According to PET-OMat-S (machine-learned potential), HfSiC2 (P63mc) has a formation energy of -0.03 eV/atom.
At the DFT-HSE06 level, AgSi2P3 (Cmc21) shows a calculated band gap of 1.73 eV.
According to DFT (LDA), antiperovskite Sc3InN (Pm-3m) (-3.6% uniaxial strain along [110], other dimensions held) has a density of states within about 0.2 eV of the Fermi level of 0.453 states/eV per atom.
At the DFT-r2SCAN level, ordered ZnSe0.5S0.5 (R3m) shows a bulk modulus of 71 GPa.
At the r²SCAN with HSE06 band edges level, a strontium vacancy defect in Sr7GeN6 (Pbcn) (crystallographic site 8d, x/a = 0.04, y/b = 0.24, z/c = 0.52) shows a unpaired electrons (charge +1) of 1, a unpaired electrons (charge 0) of 0.00 and a unpaired electrons (charge -2) of 0.00.
According to DFT-r2SCAN, CoPt2 (I4/mmm) has a unscreened plasma energy of free electrons of 7.00 eV, a least unscreened plasma energy over polarisations of 5.52 eV, a plasmonic quality −ε1/ε2 at 633 nm of 0.68, a sunlight absorbed by an opaque piece of 27 %, a daylight through a 10 nm film of 18 % and a width of hyperbolic range of 0.00 eV.
At the r²SCAN+rVV10 level, a CdGeAs2 (101) (I-42d)/BN (110) (F-43m) stack shows a work of separation of 0.373 J/m², a shortest distance across of 2.21 Å and an interface dipole of -0.386 eV.
At the DFT-r2SCAN level, TiSn4O10 (P-1) shows a formation energy of -2.14 eV/atom.
According to r²SCAN with HSE06 band edges, hydrogen at an interstitial site in Y3O4Br (Cmcm) (under the most favorable growth conditions for the defect) (remark: further charges may be stable) has a formation energy with Fermi level in mid gap of 0.56 eV.
According to DFT-r2SCAN, Pb4CdSTe4 (R-3m) (-1.6% biaxial strain in the (0001) plane) has a lowest optical phonon at the zone centre (negative if imaginary) of 30.26 cm⁻¹.
At the HSE06 with spin–orbit coupling level, Si2Te (Cmcm) shows a undoped Seebeck coefficient (a, 300 K) of -37 μV/K, a undoped Seebeck coefficient (a, 600 K) of -33 μV/K, a undoped Seebeck coefficient (a, 900 K) of -28 μV/K, a undoped Seebeck coefficient (b, 300 K) of 248 μV/K, a undoped Seebeck coefficient (b, 600 K) of 224 μV/K and a undoped Seebeck coefficient (b, 900 K) of 186 μV/K.
At the DFT-PBEsol level, Ca6GeO8 (Fm-3m) shows a static dielectric constant of 12.7.
According to r²SCAN+rVV10 with HSE06 band edges, a bismuth self-interstitial in Ca2BiF (P21/c) has a zero phonon line (electron capture at charge 0) of 0.96 eV and a relaxation energy (electron capture at charge 0) of 0.69 eV.
In experiments on URhGa (P-62m), a = 7.006 Å (295 K). According to DFT-PBEsol, URhGa (P-62m) has a density of 12.80 g/cm³, a mean distance to the nearest neighbour of 2.687 Å, a lattice constant a of 6.732 Å, a lattice constant c of 4.072 Å and a mean distance from the Ga site to its 4 nearest neighbours of 2.608 Å.
According to Stillinger-Weber (force field), Cd3Zn5S4Se4 (P3m1) has a volume of 23.0 Å³/atom.
According to DFT-HSE06, the S 2p3/2 photoelectron line of InS (indium monosulfide) (I4/mmm) has a binding energy from the valence band top of 160.74 eV.
At the DFT-r2SCAN level, HoMoB4 (Pbam) shows a field gradient Vzz (Mo) of -2.98 ×10²¹ V/m², a field gradient's asymmetry (Mo) of 0.40, a quadrupole coupling size (Mo) of 1.59 MHz and a highest NQR line (Mo) of 0.462 MHz.
According to r²SCAN+U, Mn7HfO12 (Pa-3) has a largest atomic moment of 3.89 μB, a magnetisation of 1.51 T, a size of the spin polarisation at Fermi level of 100 % and a lead of parallel spins over the best other order of 4 meV per magnetic atom.
At the r²SCAN+SOC level, a neutral vanadium antisite on the titanium site (site 2 of 4) in ZrTi4VN6 (P1) (36-atom simulation cell, with respect to the elemental phases) (remark: doubtful: it includes the strain energy of another functional's geometry) shows a formation energy of 1.54 eV.
According to r²SCAN+rVV10, C6H15ClN2O (P21) has a gap slope with pressure of 19.1 meV/GPa, a calculated gap slope with log volume of -0.24 eV, a calculated least direct gap slope with log volume of -0.36 eV and a hydrostatic bulk modulus of 12.3 GPa.
According to DFT-PBEsol, Mg3ZnNi2In3 (P-62m) has a bulk modulus of 77 GPa.
According to DFT-r2SCAN, Ti3Ir2Ga (P4/mmm) has a bulk modulus of 170 GPa.
According to r²SCAN+rVV10, KNb2PS10 (Pca21) has a formation energy of -0.86 eV/atom.
At the DFT-r2SCAN level, Ga on the shared Ge/Si sublattice at the interface of PtSi(110) with Si0.5Ge0.5(111) (at a coverage of 0.63 × 10¹⁴ atoms cm⁻²) (remark: an idealized interface; this method failed its lab check) shows a segregation energy (from the interior of Si0.5Ge0.5) of -0.79 eV and a segregation energy (from the interior of PtSi) of 0.07 eV.